Simulation summary

When Ti$_{6}$Si$_{2}$P (P$\bar{6}$2m) is calculated with r²SCAN, the Fermi-level DOS projected onto Ti 3d orbitals (per eV per Ti atom) is 0.45, the Fermi-level DOS projected onto Si 3p orbitals (per eV per Si atom) is 0.079 and the Fermi-level DOS projected onto P 3p orbitals (per eV per P atom) is 0.017.

We ran r²SCAN on Pd3S (Cmcm) (-3% uniaxial strain along [100]) and found that its average volume per atom is 15.7 Å³ per atom.

We ran r2SCAN+rVV10 on MgGeO$_{3}$(110) deposited on TlCl(110) and found that its interfacial work of separation is 0.719 J/m², its shortest interatomic distance across the interface is 2.36 Å and its interface dipole (ID) is 0.577 eV.

We ran r2SCAN+U on BiFeO$_{3}$ (R3m) and found that its average volume per atom is 13.0 Å³ per atom. As measured, BiFeO3 (R3c) has a volume of 12.36 Å³/atom (296 K, diffraction).

We ran r²SCAN on Nb$_{4}$AuC$_{2}$Sb (P$\bar{6}$m2) and found that its interband imaginary permittivity ε″ at 0.5 eV is 52, its interband imaginary permittivity ε″ at 0.75 eV is 68, its interband imaginary permittivity ε″ at 1 eV is 64, its interband imaginary permittivity ε″ at 1.25 eV is 47, its interband imaginary permittivity ε″ at 1.5 eV is 32 and its interband imaginary permittivity ε″ at 2 eV is 21.

We ran r2SCAN+D3(BJ) on ordered Mg$_{0.75}$Zn$_{0.25}$Se (Cm) and found that its hole effective mass (harmonic mean over directions) is 0.517 m0.

We ran rVV10 on Sn$_{2}$HfF$_{8}$ (C2/m) (remark: doubtful) and found that its electron effective mass m* is 1.05 m0.

When LaYAl$_{2}$O$_{6}$ (P4/mmm) (m/n superlattice, m = 1, n = 1) is calculated with DSH (remark: doubtful: the result may have an error that comes from the set-up or the analysis), the strong-absorption edge at α = 10 × 10⁴ cm⁻¹ is 7.044 eV, the index of refraction n for 193 nm light is 2.365 and the extinction coefficient at 193 nm is 0.004.

When the Sb$_{2}$AsS$_{2}$(20$\bar{1}$)/FeAs$_{2}$(001) heterointerface is calculated with r2SCAN+rVV10 with HSE06 band edges, the valence band offset (film relative to the substrate) is 0.38 eV and the conduction band offset (film relative to the substrate) is -0.34 eV.

When CsZn4SbO7 (P63mc) is calculated with r²SCAN, the average volume of cesium atoms by Bader partitioning is 26.7 Å3, the average volume of zinc atoms by Bader partitioning is 10.2 Å3, the average volume of antimony atoms by Bader partitioning is 9.3 Å3 and the average volume of oxygen atoms by Bader partitioning is 12.8 Å3.

When glassy Ge$_{23}$Sb$_{20}$Te$_{19}$S$_{38}$ (at.%) is calculated with r2SCAN+rVV10 (remark: a learned potential made the glass; this method failed its lab check; its conductivities tend to be low), the AF thermal conductivity at 100 K is 0.144 W/mK, the AF thermal conductivity at 150 K is 0.155 W/mK, the AF thermal conductivity at 200 K is 0.160 W/mK, the AF thermal conductivity at 250 K is 0.162 W/mK, the AF thermal conductivity at 400 K is 0.165 W/mK and the AF thermal conductivity at 500 K is 0.166 W/mK.

We ran r2SCAN+rVV10 on C$_{18}$H$_{18}$BNO (P$\bar{1}$) and found that its average volume of carbon atoms by Bader partitioning is 10.4 Å3, its average volume of hydrogen atoms by Bader partitioning is 6.7 Å3, its average volume of boron atoms by Bader partitioning is 2.3 Å3, its average volume of oxygen atoms by Bader partitioning is 14.5 Å3 and its average volume of nitrogen atoms by Bader partitioning is 11.9 Å3.

We ran r2SCAN+rVV10 on AgBiO$_{2}$ (P2$_{1}$/m) and found that its average volume per atom is 16.8 Å³ per atom.

We ran Boltzmann equation in r2SCAN on Ca$_{6}$HfS$_{8}$ (Fm$\bar{3}$m) and found that its proportion of κ$_{L}$ due to wave-like phonon tunnelling at 300 K (Boltzmann equation, r2SCAN) is 6.37 %, its ratio of maximum to minimum directional lattice thermal conductivity at 300 K from the Boltzmann transport equation with the r2SCAN functional is 1.00, its r2SCAN phonon thermal conductivity κ$_{ph}$ in the direction of poorest heat conduction at 300 K is 5.46 W/mK, its mean relative phonon linewidth at 300 K (BTE, r2SCAN) is 0.96 % and its directionally averaged lattice thermal conductivity κ$_{L}$ at 300 K from the r2SCAN phonon BTE is 5.46 W/mK.

We ran r²SCAN on Y2Mg3In (Fmmm) and found that its plasma energy ħω_p is 3.55 eV, its Fermi velocity v$_{F}$ (rms) is 4.31 ×10⁵ m/s, its bulk resistivity × electron mean free path is 18.0 ×10⁻¹⁶ Ω m², its smallest principal plasma frequency is 2.62 eV, its maximum plasma frequency is 4.66 eV and its product of bulk resistivity and mean free path (ρ$_{0λ}$) along the optimal axis is 11.1 ×10⁻¹⁶ Ω m².

We ran r²SCAN on Th$_{2}$Ga (I4/mcm) and found that its volume-specific absorption cross-section σ$_{abs}$/V of a small sphere in H₂O (400–700 nm) is 11 μm²/μm³ and its volume-specific absorption cross-section σ$_{abs}$/V of a small sphere in H₂O (700–1350 nm) is 2.8 μm²/μm³.

When Hg$_{2}$Cd$_{4}$S$_{3}$Se$_{3}$ (P3m1) is calculated with r²SCAN, the average volume per atom is 27.4 Å³ per atom.

When BaAu(HF2)F4 (P-1) is calculated with HSE, the calculated direct band gap is 4.81 eV, the calculated band gap including spin-orbit coupling is 4.63 eV and the calculated SOC-corrected minimum direct gap is 4.70 eV.

We ran r²SCAN on Ba$_{5}$In$_{4}$ (C2/m) and found that its C$_{46}$ is 0.5 GPa.

We ran r²SCAN on the (0001) surface of HfTa$_{2}$C$_{2}$ (P$\bar{3}$m1) (remark: perhaps lowered by a distortion) and found that its specific surface energy is 2.48 J/m².

When BaRh$_{2}$SnAs (I4mm) is calculated with r²SCAN, the average volume per atom is 23.4 Å³ per atom.

When a Ti$_{3}$SiC$_{2}$/ZnO(10$\bar{1}$0) Schottky contact is calculated with r2SCAN with HSE06 band edges (remark: this method failed its lab check), the n-type SBH is -0.02 eV and the p-type SBH is 2.52 eV.

We ran GGA-PBEsol on Ta$_{4}$NbWC$_{3}$ (P3m1) and found that its lowest optical phonon frequency at Γ (imaginary shown as negative) is 59.75 cm^-1, its phonon resistivity ρ$_{ph}$ perpendicular to c at T = 300 K is 18.45 micro-ohm cm, its phonon-limited electrical resistivity ρ$_{c}$ at 300 K is 14.25 micro-ohm cm, its electron-phonon coupling parameter is 0.238 and its electron mean free path at 300 K is 12.80 nm.

We ran r²SCAN on HfTiAsP (P$\bar{6}$m2) and found that its Fermi-level DOS projected onto Hf 5d orbitals (per eV per Hf atom) is 0.38, its Fermi-level DOS projected onto Ti 3d orbitals (per eV per Ti atom) is 0.75, its Fermi-level DOS projected onto As 4s orbitals (per eV per As atom) is 0.004, its Fermi-level DOS projected onto As 4p orbitals (per eV per As atom) is 0.038 and its Fermi-level DOS projected onto P 3p orbitals (per eV per P atom) is 0.028.